Calculated properties

Pd5Ni (#189); DFT (PBEsol) (remark: doubtful: two programs disagree under PBEsol); volume 14.0 Å³ per atom
NbTe4 (P4/mcc); r2SCAN meta-GGA; volume 30.3 Å³ per atom; vs experiment: volume 27.67 Å³/atom (diffraction)
InRuO4 (#14); DFT (PBEsol) (remark: doubtful); volume 11.6 Å³ per atom
V2ZrC (#63), -2.4% (010) biaxial strain; DFT (PBEsol); volume 12.2 Å³ per atom
Hf2N (#166); optPBE-vdW; volume 15.7 Å³ per atom
V2Nb3Al10Li5N20 (#4); r2SCAN meta-GGA; volume 11.1 Å³ per atom
Ba6Pt3Ag (P21/m); r2SCAN meta-GGA; volume 38.4 Å³ per atom
ZrAg4O5 (#12); r2SCAN meta-GGA; volume 15.5 Å³ per atom
ordered Cd0.25Zn0.5Hg0.25Se0.25Te0.75 (#8), -1% (001) biaxial strain; Stillinger-Weber (force field); volume 29.2 Å³ per atom
Sn3Ni5 (#65); HSE06 hybrid DFT; volume 14.0 Å³ per atom
wurtzite AlP (P63mc), -0.8% biaxial strain in the (0001) plane; r2SCAN meta-GGA; volume 20.2 Å³ per atom
NiPbH6 (R-3m), +2.4% biaxial strain in the (10-10) plane; r2SCAN meta-GGA; volume 9.4 Å³ per atom